DFT-r2SCAN run on CaSi in contact with Si(111), with Be segregation finished: specific interfacial energy = 0.69 J/m2
r²SCAN+rVV10 run on TiSi2(010) (Cmcm)/NdS2(100) (P21/c) (remark: this method failed a lab check: work of separation) finished: work of separation (WoS) = 1.42 J/m2
DFT-r2SCAN run on AlCaIO6 [P-31c] finished: E(VB) − E(VB−1) = 0.00 eV
r²SCAN+rVV10 run on Fe(100) (Im-3m)/KMgF3(100) (Pm-3m) (remark: this method failed a lab check: work of separation) finished: work of separation (WoS) = 0.872 J/m2
DFT-r2SCAN run on TiZnSiO5 [Cc] finished: energy above the convex hull = 52 meV per atom, crystal binding energy relative to isolated atoms = 5.88 eV/atom, ρ_calc = 3.92 g/cm³
r²SCAN+rVV10 run on Tl2BaCeSe4 [P2/m] finished: average net Bader charge per Tl atom = 0.56 e, average net Bader charge per Ba atom = 1.41 e, average net Bader charge per Ce atom = 1.84 e, average net Bader charge per Se atom = -1.09 e
DFT-r2SCAN run on Al2Ag2MgCa [P-3m1] finished: abs. cross section per particle volume (small sphere in water, 400–700 nm) = 16 μm²/μm³, abs. cross section per particle volume (small sphere in water, 700–1350 nm) = 4.4 μm²/μm³
DFT-r2SCAN run on KLuP2O7 [P21/c] finished: K root mean square displacement (1D RMSD) at 0 K = 0.072 Å, Lu root mean square displacement (1D RMSD) at 0 K = 0.032 Å, P root mean square displacement (1D RMSD) at 0 K = 0.043 Å, O root mean square displacement (1D RMSD) at 0 K = 0.064 Å
r²SCAN+rVV10 run on Y8Te4Se3S [R-3m] finished: cell volume per atom = 25.9 Å³/atom
r²SCAN+rVV10 with HSE06 band edges run on Cs2GeF6(110) (Fm-3m)/SrCl2(110) (Fm-3m) interface finished: VBM of Cs2GeF6 relative to SrCl2 = -3.03 eV, CBM of Cs2GeF6 relative to SrCl2 = -0.884 eV
r²SCAN+U run on VAl2F9 [P-3m1] finished: stiffness coefficient c11 = 213 GPa, stiffness coefficient c12 = 68.8 GPa, stiffness coefficient c13 = 100 GPa, stiffness coefficient c33 = 188 GPa, stiffness coefficient c44 = 102 GPa, stiffness coefficient c14 = -43.8 GPa
r²SCAN+rVV10 with HSE06 band edges run on SnZnCuAgTe4 [I-4], fluorine on the tellurium site (F_Te) (remark: further charges may be stable) finished: trap level E_t − E_v (+1/-1) = 0.14 eV, trap depth E_c − E_t (+1/-1) = 0.30 eV
DFT-r2SCAN run on Ir3Rh2Fe3 [Pmmm] finished: Rh-site V_zz = 2.18 ×10²¹ V/m², η of the EFG at Rh = 0.76
DFT-r2SCAN run on CaGeB2O6 [C2/c] finished: stiffness coefficient c44 = 65.1 GPa, stiffness coefficient c55 = 71.6 GPa, stiffness coefficient c66 = 113 GPa, stiffness coefficient c15 = 51.5 GPa, stiffness coefficient c25 = 20.5 GPa, stiffness coefficient c35 = 21.0 GPa
r²SCAN+rVV10 run on Ge5Te4Se [I4/mmm] finished: bulk modulus (K) = 56.5 GPa; vs lab value: Ge5Te4Se (alloy, R3m): bulk modulus = 45 GPa (synchrotron powder XRD in a diamond anvil cell)
r²SCAN+rVV10 run on CuAuIn2Se4 [I-42m] finished: heat of formation = -0.44 eV/atom